formula	space group	system	method	result	observed
monoclinic As4 Ca3 Hg2	C2/m	lattice fixed to that of Ca3Zn2As4	SOGGA	DOS within ~0.2 eV of E_F 0.157 states/eV per atom	-
tetragonal Ag3 Hf2 Rh1	P4mm	-	DFT (r2SCAN)	DOS(E_F) (with SOC) 0.39 per eV per atom	-
HfZrSbAs	P-3m1	121Sb Mössbauer spectrum	DFT (r2SCAN)	Sb isomer shift δ (vs. InSb) 1.59 mm/s; signed quadrupole coupling constant (QCC) of Sb 1.42 mm/s; electric field gradient (EFG) V_zz at antimony nuclei -3.25 ×10²¹ V/m²; (V_xx − V_yy)/V_zz at the Sb site 0.00	-
tetragonal As1 Pt5 Tl1	P4/mmm	-	HSE06 + spin-orbit coupling	σ_a/τ (undoped, 300 K) 150 ×10¹⁸ per Ω m s; σ_a/τ (undoped, 600 K) 150 ×10¹⁸ per Ω m s; σ_a/τ (undoped, 900 K) 160 ×10¹⁸ per Ω m s; relaxation-time-normalized electrical conductivity of the undoped crystal parallel to the c axis at 300 K 250 ×10¹⁸ per Ω m s; relaxation-time-normalized electrical conductivity of the undoped crystal parallel to the c axis at 600 K 250 ×10¹⁸ per Ω m s; relaxation-time-normalized electrical conductivity of the undoped crystal parallel to the c axis at 900 K 250 ×10¹⁸ per Ω m s	-
tetragonal Ir2 Sb1 Sn1 Sr1	P4/nmm	-	DFT (r2SCAN)	absorption cross section per unit volume of a small sphere in water from 400 to 700 nm 24 μm²/μm³; absorption cross section per unit volume of a small sphere in water from 700 to 1350 nm 6.3 μm²/μm³	-
monoclinic Hf2 Mg3 N6 Nb1	C2/m	-	DFT (r2SCAN)	partial DOS of Hf 5d states at E_F per eV and Hf atom 0.17; partial DOS of Nb 4d states at E_F per eV and Nb atom 0.95; partial DOS of N 2p states at E_F per eV and N atom 0.084	-
tetragonal Sb1 Zr2	I4/mmm	-	DFT (r2SCAN)	stiffness coefficient c11 146 GPa; stiffness coefficient c12 104 GPa; stiffness coefficient c13 82.3 GPa; stiffness coefficient c33 195 GPa; stiffness coefficient c44 23.0 GPa; stiffness coefficient c66 84.1 GPa	-
tetragonal Cd1 Te2 Zn1	I-42d	Te_{Zn} center	r2SCAN+rVV10 with HSE06 band edges	zero-phonon energy for hole capture at a centre of charge -1 1.34 eV; relaxation energy for hole capture in charge state -1 0.66 eV; ⟨ħω⟩ (h⁺ capture, initial q = -1) 8 meV; Huang–Rhys factor (lower bound) for hole capture in the -1 charge state 78.2; classical activation energy for non-radiative capture of a hole by the defect with charge -1 0.17 eV; luminescence peak if a centre of charge -1 captures a hole radiatively 0.67 eV	-
Bi2O2(TeO3)	Aem2	-	GW (G₀W₀@r2SCAN)	calculated VBM–CBM gap 3.60 eV	band gap = 3.21 eV
tetragonal Ni2 Rh1 Sb1	I-4m2	-	DFT (r2SCAN)	partial DOS of Ni 3d states at E_F per eV and Ni atom 0.84; partial DOS of Rh 4d states at E_F per eV and Rh atom 0.68; partial DOS of Sb 5s states at E_F per eV and Sb atom 0.037; partial DOS of Sb 5p states at E_F per eV and Sb atom 0.21	-
trigonal Ca1 Nb1 O6 V1	P-31c	-	DFT (r2SCAN)	shortest V–O distance 1.87 Å; shortest Nb–O distance 1.98 Å; shortest Ca–O distance 2.38 Å	-
trigonal C2 Sc3 Sn2 Zr1	P3m1	-	DFT (r2SCAN)	DOS(E_F) (with SOC) 0.38 per eV per atom	-